DFT results

Calculations on K3RhO4 [I4/mmm] with DFT (PBEsol) yield a calculated band gap of 0.00 eV.
Calculations on Tl$_2$Cr$_2$GeS$_6$ [C2/m, #12] with DFT (r2SCAN) yield a calculated band gap of 0.99 eV.
Calculations on CrNiAs$_2$ [Pnnm, #58] with hybrid DFT (HSE06) yield a calculated band gap of 0.00 eV.
With hybrid DFT (HSE06), we obtain for A15 V$_3$Au (+2% uniaxial strain along [110], other dimensions held) a calculated band gap of 0.00 eV. As measured, unstrained V3Au (A15, Pm-3n) has a band gap of 0 eV (a metal, no gap).
Calculations on Ni$_8$GaSb$_2$ [C2/m, #12] with DFT (r2SCAN) yield a calculated band gap of 0.00 eV.
Calculations on Tl$_6$CdI$_2$Br$_6$ [Fm$\bar{3}$m, #225] with hybrid DFT (HSE06) yield a calculated band gap of 3.07 eV.
Calculations on CaV$_3$O$_8$ [C2/m, #12] with hybrid DFT (HSE06) yield a calculated band gap of 2.45 eV.
With hybrid DFT (HSE06), we obtain for LiLa$_2$NbO$_6$ [P2$_1$/c, #14] a calculated band gap of 5.09 eV.
With hybrid DFT (HSE06), we obtain for CoPt4Pd [P4/mmm] a calculated band gap of 0.00 eV.
Calculations on BaCaZnAs$_2$ [Cmc2$_1$, #36] with hybrid DFT (HSE06) yield a calculated band gap of 1.05 eV.
With rVV10, we obtain for XeC2O4F2 [C2/m] (at 1 GPa) a calculated band gap of 3.00 eV.
Calculations on GaVO$_4$ (gallium orthovanadate) [Cmcm, #63] with hybrid DFT (HSE06) yield a calculated band gap of 4.88 eV.
Calculations on Cs2NaTl3Br6 [C2/m] with r2SCAN+rVV10 yield a calculated band gap of 3.37 eV.
With MN12-SX, we obtain for Pt4S3SeTe4 [P3m1] a calculated band gap of 0.00 eV.
With hybrid DFT (HSE06), we obtain for Li$_2$SrSe$_2$ [P$\bar{3}$m1, #164] a calculated band gap of 3.81 eV.
Calculations on anatase titania [I4$_1$/amd, #141] with hybrid DFT (HSE06) yield a calculated band gap of 3.63 eV. In experiments on it, the band gap is 3.2 eV (anatase).
Calculations on AmBrCl$_2$ [Pm, #6] with hybrid DFT (HSE06) yield a calculated band gap of 2.48 eV.
Calculations on GeP$_4$ [P2$_1$/c, #14] with hybrid DFT (HSE06) yield a calculated band gap of 0.00 eV.
Calculations on La$_2$CrSbO$_7$ [Imma, #74] with hybrid DFT (HSE06) yield a calculated band gap of 3.20 eV.
With DFT (r2SCAN), we obtain for MnCr$_2$SiSe$_6$ [R3, #146] (+2% biaxial strain in the (0001) plane, other dimensions held) a calculated band gap of 0.19 eV.
With B3LYP, we obtain for Zn$_2$MoO$_4$(SeO$_3$) [P2$_1$, #4] (remark: it relaxed far from the starting structure) a calculated band gap of 5.66 eV.
Calculations on Pb$_7$Cl$_2$F$_{12}$ [P$\bar{6}$, #174] with GW (G0W0@r2SCAN) yield a calculated band gap of 6.56 eV.
With hybrid DFT (HSE06), we obtain for Cs$_2$TlRuI$_6$ [R$\bar{3}$, #148] a calculated band gap of 1.72 eV.
With DD-r2SCANH with spin-orbit coupling, we obtain for ε-silver vanadium oxide [C2/m, #12] a calculated band gap of 1.91 eV. When Ag2V4O11 (C2/m) is measured, the band gap is 2.0 eV (nanostructure, diffuse reflectance).
With hybrid DFT (HSE06), we obtain for CoNb4S8 [P63/mmc] a calculated band gap of 0.00 eV.
Calculations on K$_3$MnZr$_2$S$_6$ [C2/m, #12] with hybrid DFT (HSE06) yield a calculated band gap of 0.00 eV.
With hybrid DFT (HSE06), we obtain for Co$_2$MoSi [P4/mmm, #123] a calculated band gap of 0.00 eV.
With PBEsol+SOC, we obtain for Cu3Au-type Pt$_3$Sn (+2% biaxial strain in the (001) plane, other dimensions held) a calculated band gap of 0.00 eV.
Calculations on MgZn$_3$O$_4$ [P3m1, #156] (+0.75% uniaxial strain along [0001]) with hybrid DFT (HSE06) yield a calculated band gap of 2.90 eV. Experimentally, MgZn3O4 (alloy, P63mc) has a band gap of 3.83 eV (film, optical absorption).
With hybrid DFT (HSE06), we obtain for Na$_3$CeCr$_2$Se$_6$ [C2/m, #12] a calculated band gap of 1.58 eV.
With vdW-DF-cx+SOC, we obtain for Ni$_2$Co$_4$Al$_3$ [P$\bar{3}$m1, #164] a calculated band gap of 0.00 eV.
With DFT (PBEsol), we obtain for HgBe4STe4 [R3m] a calculated band gap of 0.36 eV.